Computed values

When B2 TiFe is calculated with DFT (r2SCAN), the resistivity rise at 300 K is 0.41 % per K, the resistivity at 77 K is 0.55 μΩ cm, the resistivity of 8nm wire along best of three axes at 300 K is 34 μΩ cm, the current weighted mean free path at 300 K is 37 nm, the Drude lifetime at 300 K is 52 fs and the electronic thermal conductivity by Wiedemann Franz at 300 K is 110 W/(m K). When CsRbMnCl4 (P21/m, #11) is calculated with r2SCAN+U+rVV10, the mean electron mass is 0.56 m_e. When Y2NbRu3 (Cmmm, #65) is calculated with DFT (r2SCAN), the permittivity at 633 nm (ε1) is 3.8 and the permittivity at 633 nm (ε2) is 22. We ran DFT (r2SCAN) on LaPdCuSn2 (P21/m, #11) and found that its density is 8.20 g/cm³. When LaRh2Al3 (Cmcm, #63) is calculated with DFT (r2SCAN), the absorption of a small sphere in water (400 to 700 nm) is 22 μm²/μm³ and the absorption of a small sphere in water (700 to 1350 nm) is 5.5 μm²/μm³. We ran DFT (r2SCAN) on the (001) surface of Cs4BaCaH8 (P4/nmm) and found that its surface energy is 0.09 J/m2. We ran DFT (r2SCAN) on SrPa2F11 (Ibam, #72) and found that its energy of formation is -4.14 eV/atom. We ran r2SCAN with spin–orbit coupling on p-type carriers in HgZnTe2 (Pmn21, #31) (remark: The undoped crystal's own electrons and holes change the coefficient by 10 μV/K or more up to 10¹⁸ per cm³ at 600 K and up to 10¹⁹ at 900 K, and the second set's often at heavier doping and lower temperature too. Those values, of which some even have their sign reversed, hang on the gap, and on giving electrons and holes the same relaxation time. r2SCAN usually makes a gap too narrow. HSE06 gives these bands a gap of 0.69 eV) and found that its Seebeck coefficient at 900 K (doping 1e+18 per cm³) is -85 μV/K, its Seebeck coefficient at 900 K (doping 1e+19 per cm³) is 305 μV/K, its Seebeck coefficient at 900 K (doping 1e+20 per cm³) is 213 μV/K and its Seebeck coefficient at 900 K (doping 1e+21 per cm³) is 71 μV/K. We ran r2SCAN+rVV10 on Cs3Sc2Cl9 (R-3c, #167) and found that its nearest neighbours (Sc–Cl) is 2.40 Å and its nearest neighbours (Cs–Cl) is 3.60 Å. When Cs3CaCu2F9 (P-3m1, #164) is calculated with hybrid DFT (HSE06), the calculated band gap is 3.42 eV. We ran DFT (r2SCAN) on K3Zn2F7 (I4/mmm) (remark: without LO-TO splitting) and found that its top optical phonon is 438 cm-1. We ran DFT (r2SCAN) on Ni2FeS4 (Imma) and found that its site moments (Fe) is 1.42 μB. We ran DFT (r2SCAN) on CsTa2O5F (I-4m2, #119) and found that its energy of formation is -3.13 eV/atom. We ran DFT (r2SCAN) on PbPu(AsO4)2 (C2/m) and found that its electrons per atom (filled shells, Pb 6s) is 1.9, its band centre from the valence band top (filled shells, Pb 6s) is -5.59 eV, its electrons per atom (filled shells, Pb 6p) is 0.7, its band centre from the valence band top (filled shells, Pb 6p) is -3.62 eV, its electrons per atom (filled shells, Pu 6d) is 1.3 and its band centre from the valence band top (filled shells, Pu 6d) is -4.28 eV. We ran r2SCAN+rVV10 on NbBSe (R-3m, #166) and found that its bulk modulus is 77 GPa. When Ag2HfS3 (Cmce) is calculated with DFT (r2SCAN), the mean phonon frequency (Ag) is 71 cm-1, the mean phonon frequency (Hf) is 100 cm-1 and the mean phonon frequency (S) is 241 cm-1. When MgGaMoO4 (Imma, #74) is calculated with r2SCAN+U, the mean Bader charge (Mg) is 1.76 e, the mean Bader charge (Ga) is 1.94 e, the mean Bader charge (Mo) is 1.91 e and the mean Bader charge (O) is -1.40 e. When MgNb2Se4 (C2/m, #12) is calculated with DFT (r2SCAN), the bulk modulus is 74 GPa. We ran DFT (r2SCAN) on Sr2Bi2Ti2OF2 (I4/mmm, #139) and found that its quadrupole coupling size (Bi) is 159 MHz, its highest NQR line (Bi) is 25.8 MHz, its field gradient Vzz (Ti) is 6.28 ×10²¹ V/m², its field gradient's asymmetry (Ti) is 0.05, its quadrupole coupling size (Ti) is 37.5 MHz and its highest NQR line (Ti) is 8.04 MHz. When PtCuNi2Al4 (Amm2, #38) is calculated with DFT (r2SCAN), the density of states within about 0.2 eV of the Fermi level is 0.295 states/eV per atom. When a hydrogen interstitial (H_i) in Ge7Si25 (P1, #1) is calculated with r2SCAN with HSE06 band edges, the transition level above valence band (+1/-1) is 0.62 eV and the transition level below conduction band (+1/-1) is 0.44 eV. When Sr3CaMn2FeO10 (I4mm, #107) is calculated with r2SCAN+U, the site moments (Fe) is 3.38 μB. When the junction between KTaO3 and LaAl0.25Y0.75O3 on PrScO3(001) is calculated with a dielectric-dependent hybrid with spin–orbit coupling, the hole barrier from the first layer into the second is 0.117 eV, the calculated first layer's gap is 3.677 eV and the calculated second layer's gap is 6.661 eV. We ran DFT-LDA on ZnFe2Se4 (C2/m, #12) and found that its calculated band gap is 0.00 eV. We ran DFT (r2SCAN) on Ca3Al3TaSi2O14 (P321, #150) and found that its static permittivity is 14.5. Measurements on Ca3Al3TaSi2O14 (P321) find a static permittivity of 13.5 (in the basal plane, 295 K, free). When the (110) surface of In4AsP3 (P-43m) (ending in In2AsP over In2P2, from the bulk band edges) is calculated with r2SCAN+rVV10, the surface ionization energy is 5.33 eV. When La5Sc4Sn4 (I4/m, #87) is calculated with DFT (r2SCAN), the electrons outside the atoms per formula unit is 0.69. When GeSn2 (P3m1, #156) (+4.5% uniaxial strain along [0001]) is calculated with GFN1-xTB (tight binding), the energy relative to the unstrained cell is 11.11 meV/atom and the uniaxial stress, positive in tension is 2.866 GPa. When MgPtO3 (R-3, #148) (temperature: 300) is calculated with DFT (r2SCAN), the lattice thermal conductivity in its best direction at 300 K by the Boltzmann equation in r2SCAN is 24.83 W/(m K), the mean lattice thermal conductivity with one isotope of each element at 300 K by the Boltzmann equation in r2SCAN is 21.37 W/(m K), the share of the heat-carrying phonons' scattering that is by four-phonon collisions at 300 K by the Boltzmann equation in r2SCAN is 4.2 %, the free path beyond which half of the heat is carried at 300 K by the Boltzmann equation in r2SCAN is 74.1 nm, the lattice thermal conductivity along a at 300 K by the Boltzmann equation in r2SCAN is 24.83 W/(m K) and the lattice thermal conductivity along b at 300 K by the Boltzmann equation in r2SCAN is 24.83 W/(m K). We ran DFT (r2SCAN) on CrRh4 (I4/mmm) and found that its states at the Fermi level is 1.01 per eV per atom. When BaSr3Pt2 (C2/m) is calculated with r2SCAN+rVV10, the field gradient Vzz (Ba) is 1.52 ×10²¹ V/m², the field gradient's asymmetry (Ba) is 0.74, the quadrupole coupling size (Ba) is 8.69 MHz and the highest NQR line (Ba) is 4.73 MHz. We ran r2SCAN+rVV10 on amorphous In84Sn16 oxide (remark: a learned potential made the glass; this method failed its lab check; its conductivities tend to be low) and found that its Allen-Feldman thermal conductivity (600 K) is 0.911 W/(m K).